DFT results

WO2Cl2 (Pmc21, No. 26) by DFT-HSE06 → computed least direct gap 3.32 eV; vs observed: WO2Cl2 (Cc): band gap 2.8 eV (UV-vis diffuse reflectance)
LiVH2 (P4/mmm, No. 123) by DFT-r2SCAN → density 2.70 g/cm³, cohesive energy 2.82 eV/atom, states at Fermi level 0.08 per eV per atom
V3Cr2OsSi2 (C2, No. 5) by DFT-r2SCAN → density 8.44 g/cm³, cohesive energy 5.26 eV/atom
PtZrSe4 (R-3m, No. 166) by DFT-HSE06 → computed band gap 0.7 eV
Mn3PbBi2 (P63/mmc, No. 194) by DFT-r2SCAN → largest atomic moment 4.09 μB, magnetisation 0.92 T, size of the spin polarisation at Fermi level 32 %, lead of parallel spins over the best other order 73 meV per magnetic atom
SrIn2P2 (R-3m, No. 166) by DFT-r2SCAN → formation energy -0.8 eV per atom
InAlN2 (P3m1), (11-20) surface, 10.0 Å film by PBEsol+D3 → surface electron affinity 4.2 eV
AlSbTe (Cc, No. 9) by r²SCANh → computed least direct gap 2.17 eV, density 4.35 g/cm³
RbSrNb2O6 (P4/mmm) by DFT-r2SCAN → magnetic moment 0.0 μB per atom
TlMnO3 (Pnma, No. 62) by DFT-r2SCAN → largest atomic moment 3.34 μB, magnetisation 0.81 T, size of the spin polarisation at Fermi level 71 %, lead of parallel spins over the best other order 20.6 meV per magnetic atom
KCuO (I4/mmm) by DFT-r2SCAN → density 3.36 g/cm³, energy above competing phases -60 meV/atom, cohesive energy 3.62 eV/atom; vs observed: KCuO (KAgO type, I-4m2): density 3.32 g/cm³ (X-ray density)
Fr2Cu3O4 (R-3m, No. 166) by DFT-r2SCAN (remark: the magnetic order is undecided) → largest atomic moment 0.57 μB, magnetisation 0.20 T, lead of parallel spins over the best other order 0.0 meV per magnetic atom
Ba8CdGe3 (Pm) by DFT-r2SCAN → volume 41 Å³ per atom
Nb2CO7 (Amm2) by DFT-r2SCAN → magnetic moment 0.0 μB per atom
C14 HfAl2 by DFT-r2SCAN → bulk modulus 128 GPa
delafossite-type CuTaN2 by r²SCANh → formation energy -0.7 eV per atom
KCuSn4Te5 (I-4) by DFT-r2SCAN → formation energy -0.3 eV per atom
AlBN2 (P-4m2, No. 115), +1% equibiaxial strain in (110) by DFT-PBEsol → Poisson's ratio (Hill average) 0.221, longitudinal speed of sound in a polycrystal 12.10 km/s, transverse speed of sound in a polycrystal 7.239 km/s, elastic Debye temperature 1185 K
LuIr2Si2 (P4/nmm) by DFT-r2SCAN → bulk modulus 200 GPa
rhombohedral AgBiSe2 by DFT-HSE06 → formation energy -0.3 eV per atom; vs observed: AgBiSe2 (P-3m1): formation enthalpy -94.1 kJ/mol (298 K, EMF)
hcp Re (P63/mmc), +1.2% biaxial strain in the (0001) plane by EAM (force field) → lowest optical phonon at the zone centre (negative if imaginary) 130.5 cm⁻¹
Sr2MgPt2 (Immm, No. 71) by phonons alone in PBEsol, at 300 K → mean free path of electrons at 300 K 15.3 nm
LaOI (P4/nmm, No. 129), two-dimensional crystal, thickness of 2 layers by SevenNet-l3i5+D3(BJ) (machine-learned potential) → cleavage energy 0.3 J/m²
CuAu-ordered Ga0.5Al0.5As by DFT-PBEsol → density 4.486 g/cm³, mean distance to the nearest neighbour 2.456 Å, lattice constant a 4.014 Å, lattice constant c 5.664 Å, mean distance from the As site to its 4 nearest neighbours 2.456 Å
willemite-II Si3N4 (I-43d, No. 220) by PET-OMat-S (machine-learned potential) → energy relative to the P63/m structure 95.34 meV/atom
rutile MgF2 (P42/mnm) by DFT-PBEsol → elastic constant C44 52.93 GPa, Poisson's ratio (Hill average) 0.282, longitudinal speed of sound in a polycrystal 7.335 km/s, transverse speed of sound in a polycrystal 4.041 km/s, elastic Debye temperature 604.9 K; vs observed: C44 55.2 GPa (single crystal, 298 K, ultrasonic pulse), Poisson's ratio 0.27, longitudinal speed of sound 7.41 km/s (rutile, polycrystal, 298 K, ultrasonic pulse), transverse speed of sound 4.14 km/s (rutile, polycrystal), Debye temperature 535 K (tetragonal, single crystal)
TaNbN (P3m1, No. 156) by RPBE → density of states within about 0.2 eV of the Fermi level 0.421 states/eV per atom, mean Fermi velocity 5.961 10⁵ m/s
EuAuIn2 (Cmcm, No. 63) by DFT-PBE → volume 25 Å³ per atom; vs observed: volume 24.37 Å³/atom (diffraction)
Cs2Sn2S3 (I213) by r²SCAN+rVV10 → hole mass in the heaviest direction 0.48 mₑ, holes' distance to the next band at their edge 1.43 eV, electrons' least distance to the next band, among the states near their edge 0.00 eV, holes' least distance to the next band, among the states near their edge 1.23 eV
RbNa2AuO2 (Pnnm, No. 58) by DFT-PBE → formation energy -1.1 eV per atom
Hf3SSe3Te2 (Cm, No. 8), two-dimensional crystal, thickness of 2 layers by r²SCAN+D3(BJ) → cleavage energy 0.3 J/m²
Eu3MgSi2O8 (C2/c) by DFT-r2SCAN → formation energy -3.2 eV per atom